Task: estimate the r2SCAN result for Nb2Ni9Pd (space group P4/mmm).
Answer: formation energy relative to the convex hull 84 meV/atom, cohesive energy per atom 5.05 eV/atom, density of states at the Fermi level 0.43 per eV per atom, bare Sommerfeld coefficient 12.2 mJ/(mol K²) and volumetric mass density 9.53 g/cm³

Q: What does r2SCAN give for La2Pt3Ga2 (space group Cmcm)?
A: The formation energy relative to the convex hull is 0.0 meV/atom, the cohesive energy per atom is 5.51 eV/atom, the density of states at the Fermi level is 0.44 per eV per atom, the bare Sommerfeld coefficient is 7.21 mJ/(mol K²), the volumetric mass density is 11.19 g/cm³ and the formation energy with SOC is -1.109 eV/atom.

Q: What does r2SCAN give for monoclinic HfTi2Co4As4 (space group Pm, #6)?
A: The formation energy relative to the convex hull is 110 meV/atom, the cohesive energy per atom is 4.81 eV/atom, the density of states at the Fermi level is 0.41 per eV per atom, the bare Sommerfeld coefficient is 10.7 mJ/(mol K²), the volumetric mass density is 8.28 g/cm³ and the formation energy with SOC is -0.620 eV/atom.

Task: estimate the r2SCAN result for triclinic Sr6Ca2La (space group P-1, #2).
Answer: formation energy relative to the convex hull 37 meV/atom, cohesive energy per atom 2.07 eV/atom, density of states at the Fermi level 0.80 per eV per atom, bare Sommerfeld coefficient 16.92 mJ/(mol K²) and volumetric mass density 2.70 g/cm³

Task: estimate the r2SCAN result for tetragonal TiTa5Mo4 (space group P4/mmm, #123).
Answer: formation energy relative to the convex hull 31 meV/atom, cohesive energy per atom 6.84 eV/atom, density of states at the Fermi level 0.92 per eV per atom, bare Sommerfeld coefficient 21.6 mJ/(mol K²), volumetric mass density 13.18 g/cm³ and formation energy with SOC -0.144 eV/atom

Task: estimate the r2SCAN result for cubic Mn6Ni16As7 (space group Fm-3m, #225).
Answer: formation energy relative to the convex hull 4 meV/atom, cohesive energy per atom 4.23 eV/atom, density of states at the Fermi level 0.42 per eV per atom, bare Sommerfeld coefficient 28.7 mJ/(mol K²) and volumetric mass density 8.33 g/cm³

Task: estimate the r2SCAN result for orthorhombic Ni3VSe2S2 (space group Cmm2, #35).
Answer: formation energy relative to the convex hull 21 meV/atom, cohesive energy per atom 4.32 eV/atom, density of states at the Fermi level 0.34 per eV per atom, bare Sommerfeld coefficient 6.48 mJ/(mol K²) and volumetric mass density 4.91 g/cm³

Task: estimate the r2SCAN result for orthorhombic SrNiSi (space group Pnma, #62).
Answer: formation energy relative to the convex hull 13 meV/atom, cohesive energy per atom 4.24 eV/atom, density of states at the Fermi level 0.52 per eV per atom, bare Sommerfeld coefficient 3.72 mJ/(mol K²) and volumetric mass density 4.39 g/cm³

Q: What does r2SCAN give for monoclinic Y6CTe3S2 (space group C2/m, #12)?
A: The formation energy relative to the convex hull is 16 meV/atom, the cohesive energy per atom is 5.43 eV/atom, the density of states at the Fermi level is 0.40 per eV per atom, the bare Sommerfeld coefficient is 11.3 mJ/(mol K²), the volumetric mass density is 5.67 g/cm³ and the formation energy with SOC is -1.672 eV/atom.

Q: What does r2SCAN give for tetragonal V2NiIr9 (space group P4/mmm, #123)?
A: The formation energy relative to the convex hull is 29 meV/atom, the cohesive energy per atom is 6.85 eV/atom, the density of states at the Fermi level is 0.86 per eV per atom, the bare Sommerfeld coefficient is 24.2 mJ/(mol K²), the volumetric mass density is 19.1 g/cm³ and the formation energy with SOC is -0.345 eV/atom.

Task: estimate the r2SCAN result for SrCaLa (space group P4/nmm).
Answer: formation energy relative to the convex hull 34 meV/atom, cohesive energy per atom 2.57 eV/atom, density of states at the Fermi level 1.12 per eV per atom, bare Sommerfeld coefficient 7.92 mJ/(mol K²) and volumetric mass density 3.22 g/cm³

When SrPd2P2 (I4/mmm) is measured, the Sommerfeld coefficient is 6.15 mJ/(mol K²) (by low-temperature heat capacity, on a single crystal).
Q: What does r2SCAN give for tetragonal SrPd2P2 (space group I4/mmm, #139)?
A: The formation energy relative to the convex hull is 6 meV/atom, the cohesive energy per atom is 4.26 eV/atom, the density of states at the Fermi level is 0.36 per eV per atom, the bare Sommerfeld coefficient is 4.25 mJ/(mol K²) and the volumetric mass density is 6.82 g/cm³.